Simulation summary

Q: What does DSH give for AlCs2Cl5 (P4/mmm, #123)?
A: The calculated E_g^dir is 7.684 eV.

Task: estimate the DD-PBE0 result for SrTlF3 (Pm-3m, #221).
Answer: calculated E_g^dir 7.701 eV and median ħω of optical transitions 12.45 eV

Task: estimate the DD-RSH-CAM result for RbCdYBr6 (P312).
Answer: calculated E_g^dir 6.455 eV

Q: What does DD-RSH-CAM give for Ga2AlN3 (P3m1) (+1.5% uniaxial strain along [0001])?
A: The calculated E_g^dir is 3.988 eV.
In experiments on Ga2AlN3 (alloy, P63mc), the band gap is 4.09 eV (film, photoluminescence peak).

Task: estimate the HSE06 hybrid DFT result for Ge3As4 (P-43m, #215) (same cell size and shape as Sn3As4).
Answer: calculated E_g^dir 0.361 eV

Q: What does PBEsol+D3(BJ)+SOC give for Ag3RbTe2 (P-3m1, #164) (+1.6% biaxial (0001) strain at constant perpendicular cell length)?
A: The calculated E_g^dir is 1.805 eV.

Task: estimate the HSE06 hybrid DFT result for GaIn3SbAs3 (R3m, #160).
Answer: calculated E_g^dir 0.297 eV

Q: What does WC give for AlB4N5 (I-4, #82)?
A: The calculated E_g^dir is 4.554 eV.